InN by hybrid DFT (HSE06) => calculated bandgap 0.73 eV; vs measured: band gap = 0.7 eV (photoluminescence)
α-quartz BeF₂ (P3₁21, trigonal) by DFT-PBEsol => calculated bandgap 8.33 eV